According to r2SCAN, Zn2GaPN4 (space group I-4) (biaxially strained by +1% in the (001) plane) has a V/N of 10.7 Å³/atom.
At the r2SCAN level, Ti4Ni2C3 (space group P-3m1) shows a V/N of 11.4 Å³/atom.
According to r²SCAN+U, thortveitite-type cobalt pyroarsenate has a V/N of 11.9 Å³/atom. As measured, Co2As2O7 (P-1) has a volume of 11.81 Å³/atom (295 K, diffraction).
According to r²SCAN+rVV10, Gd6RuCl10 (space group P-1) has a V/N of 27.8 Å³/atom.
According to r2SCAN, BiAl(BO3)2 (space group R-3) has a V/N of 10.2 Å³/atom.
At the r²SCAN+rVV10 level, Li2BeB4C4 (space group P21/m) shows a V/N of 7.6 Å³/atom.
At the r2SCAN level, Ba3Pd3Zn (space group C2/m) shows a V/N of 28.2 Å³/atom.
According to r2SCAN, ScGaAl2N4 (space group P3m1) (under uniaxial strain of -1% in the [0001] direction) has a V/N of 11.6 Å³/atom.
At the PBEsol level, face-centered cubic ruthenium metal (biaxially strained by +0.5% in the (111) plane) shows a V/N of 13.5 Å³/atom. Experimentally, unstrained Ru (P63/mmc) has a volume of 13.55 Å³/atom (diffraction).
At the r2SCAN level, Ti2TaGe (space group P4/mmm) shows a V/N of 16.4 Å³/atom.
At the r2SCAN level, CdAsP (space group I212121) shows a V/N of 23.9 Å³/atom.
At the r2SCAN level, BaAu6Al2Sn2 (space group P-1) shows a V/N of 23.6 Å³/atom.
According to r2SCAN, 1:2 ordered perovskite barium cobalt tantalate has a V/N of 13.6 Å³/atom.
At the r2SCAN level, LuAm2TaO6 (space group P21/c) shows a V/N of 13.7 Å³/atom.
At the r2SCAN level, La5Co2Cu5 (space group C2/m) shows a V/N of 22.4 Å³/atom.
At the rVV10 level, U2SO3Cl4 (space group R3m) shows a V/N of 21.7 Å³/atom.
At the r2SCAN level, La3Ni2B2N3 (space group I4/mmm) shows a V/N of 14.1 Å³/atom. Experiment gives La3Ni2B2N3 (I4/mmm) a volume of 14.38 Å³/atom (diffraction).
According to HISS, Ag3SO4F (space group P-43m) has a V/N of 14.1 Å³/atom.
At the r2SCAN level, MgCr5Te3Se5 (space group Cm) shows a V/N of 22.5 Å³/atom.
According to PET-OMat-S (machine-learned potential), Mg4Pd5Au (space group P4/mmm) has a V/N of 16.3 Å³/atom.
At the HSEsol level, beryllonite (sodium beryllium phosphate) shows a V/N of 10.5 Å³/atom. Experimentally, it has a volume of 10.65 Å³/atom (diffraction).
At the r²SCAN+U level, Ni2WO5 (space group P-1) shows a V/N of 10.8 Å³/atom.
According to PBEsol, VNi2Ga (space group P21/m) has a V/N of 11.7 Å³/atom. When VNi2Ga (Fm-3m) is measured, the volume is 12.23 Å³/atom (diffraction).
According to r2SCAN, La4Pd2Ag5 (space group P2/m) has a V/N of 25.0 Å³/atom.
According to PBEsol, SnGeS4 (space group Pc) has a V/N of 25.2 Å³/atom.
According to r2SCAN, V5Fe4B2 (space group Cmmm) has a V/N of 11.3 Å³/atom.
According to r2SCAN, SrYGaTe4 (space group Pnma) has a V/N of 37.9 Å³/atom.
According to revTPSS, Zr4SeS (space group P-6m2) has a V/N of 20.8 Å³/atom.
According to r2SCAN, La2Ni2In3 (space group C2/m) has a V/N of 22.5 Å³/atom.
According to r2SCAN, MnNiSn (space group Cmcm) has a V/N of 15.4 Å³/atom.
At the r2SCAN level, SrCuPF (space group P4/nmm) shows a V/N of 17.1 Å³/atom.
According to r2SCAN, HfAt2O7 (space group Cmcm) has a V/N of 15.8 Å³/atom.